First-principles data

- CdGa2SnAs4 [I-42m]: TPSSh computed smallest direct gap 0.422 eV
- TlInB2O6 [R-3], -1% biaxial strain in the (11-20) plane: HSE06@PBE computed smallest direct gap 3.846 eV
- KBa2BiO5 [Immm], -3% biaxial strain in the (010) plane, other dimensions held: HLE17 computed smallest direct gap 2.141 eV
- Ga3Al2AsNP3 [C2221], +0.5% equibiaxial strain in (001): HSE06 computed smallest direct gap 1.917 eV
- LaAlP2O6 [R-3m], at 5 GPa: PBEsol computed smallest direct gap 3.054 eV
- Be2GeSiP4 [I-4]: M06 computed smallest direct gap 2.727 eV
- Sc2In3Ga3N8 [P3m1]: DSH computed smallest direct gap 1.847 eV
- CuNbO3 [P21/c]: LDA computed smallest direct gap 0.825 eV; vs experiment: CuNbO3 (C2/m): smallest direct gap 2.09 eV (powder, diffuse reflectance)
- ZnTiTeO6 [P312]: mTASK computed smallest direct gap 3.610 eV
- Sr2ScTaO6 [P4/mmm]: HSE03 computed smallest direct gap 2.580 eV
- MgCuP [P63mc]: HSE06 computed smallest direct gap 1.245 eV, hole mass (harmonic mean over directions) 0.281 m_e
- KLaSn2O6 [C2/m], lattice fixed to that of KLaTi2O6: DD-r2SCANH+SOC computed smallest direct gap 6.267 eV
- (100) NaBeP surface [P4/nmm], 13.1 Å thick: r2SCAN computed smallest direct gap 1.796 eV
- lutetium tantalate (LuTaO4) [I41/a]: PBEsol computed smallest direct gap 4.406 eV
- Pb4SSe2Te [Cmmm]: TASK computed smallest direct gap 1.166 eV
- SrCdH2O2F2 [Pm], lattice fixed to that of CaCdH2O2F2: PBEsol+D3(BJ) computed smallest direct gap 3.299 eV